Calculated properties

Calculations on TiZr2Zn3 (P4/mmm, No. 123) with HSE06 hybrid DFT yield a D(E) averaged from about 0.4 eV below to about 0.4 eV above EF of 0.359 states/eV per atom.
Calculations on YGe2 (Fddd, No. 70) with HSE06 hybrid DFT yield a D(E) averaged from about 0.4 eV below to about 0.4 eV above EF of 0.306 states/eV per atom and a largest normal-mode wavenumber at the simulation cell's Brillouin-zone center of 236.2 cm^-1.
With DFT (PBEsol), we obtain for Co3Ni5Ge4 (P3m1, No. 156) a D(E) averaged from about 0.4 eV below to about 0.4 eV above EF of 0.764 states/eV per atom.
With TASK, we obtain for a neutral gold antisite on the nickel site in Mg4NiAu2 (R-3m, No. 166) (28-atom cell) a D(E) averaged from about 0.4 eV below to about 0.4 eV above EF of 0.297 states/eV per atom.
Calculations on carbon replacing nitrogen (site 6 of 7) in HfZr5TiN7 (Cm, No. 8) (1 in 21) with HSE06 hybrid DFT yield a D(E) averaged from about 0.4 eV below to about 0.4 eV above EF of 0.277 states/eV per atom.
With DFT-LDA, we obtain for CrHfAs2 (P-3m1, No. 164) a D(E) averaged from about 0.4 eV below to about 0.4 eV above EF of 0.557 states/eV per atom and a largest single-site spin moment (m_max) of 2.634 μB.
With DFT (PBEsol), we obtain for La2W4Si3GeC2 (I4mm) a D(E) averaged from about 0.4 eV below to about 0.4 eV above EF of 0.445 states/eV per atom, a Voigt–Reuss–Hill shear modulus of 118.5 GPa, an E_Hill of 294.1 GPa, a largest normal-mode wavenumber at the simulation cell's Brillouin-zone center of 751.7 cm^-1, a LaW2Si2C–LaW2Ge2C mixing energy (P4/mmm endmembers as reference) of -2.152 meV/atom and a VRH Poisson's ratio of 0.240.
Calculations on Sr3Zn (P4/mmm, No. 123) with AM05 yield a D(E) averaged from about 0.4 eV below to about 0.4 eV above EF of 1.024 states/eV per atom.
Calculations on a neutral sulfur self-interstitial in CaCu3S3 (R-3, No. 148) (28-atom cell) with TM yield a D(E) averaged from about 0.4 eV below to about 0.4 eV above EF of 0.558 states/eV per atom.
With DFT (PBEsol), we obtain for niobium replacing tantalum (10-fold site) in Ta2RuSi2 (C2/m, No. 12) (1 in 12) a D(E) averaged from about 0.4 eV below to about 0.4 eV above EF of 0.470 states/eV per atom.
Calculations on a neutral vanadium antisite on the aluminum site in V2CoAl (I4/mmm, No. 139) (32-atom cell) with DFT-LDA yield a D(E) averaged from about 0.4 eV below to about 0.4 eV above EF of 1.026 states/eV per atom, a spin polarisation of the electronic states near the Fermi level of -0.09 % and a largest single-site spin moment (m_max) of 0.051 μB.
Calculations on FeNi3 (I4/mmm, No. 139) with r2SCAN meta-GGA yield a D(E) averaged from about 0.4 eV below to about 0.4 eV above EF of 0.759 states/eV per atom, a spin polarisation of the electronic states near the Fermi level of -62.14 %, a largest normal-mode wavenumber at the simulation cell's Brillouin-zone center of 287.6 cm^-1 and a largest single-site spin moment (m_max) of 3.135 μB. Experiment gives FeNi3 (Pm-3m) an ordered moment of 2.75 μB (for Fe, neutron diffraction).